DFT results

HSE06@PBE gives cubic lithium sulfide(111) surface (film thickness 13.1 Å) a theoretical E<sub>g</sub> of 4.4 eV.
r²SCAN+rVV10 gives RbLiO (Pnma, orthorhombic) a density of 3.64 g/cm3, an E<sub>compound</sub> − E<sub>competing</sub> phases of 6 meV atom⁻¹ and a cohesive energy of the solid of 3.33 eV atom⁻¹.
DFT-PBE gives B2 TiRu (at 4.5 GPa) a volume of 14 Å³ per atom. In experiments on TiRu (Pm-3m) at ambient pressure, the volume is 14.47 Å³/atom (diffraction).
revPBE predicts that ZnTe (zinc telluride) (+0.8% (001) biaxial strain) has a ΔE vs. the undeformed cell of 0.686 meV atom⁻¹ and an average in-plane stress (tensile positive) of 0.458 GPa.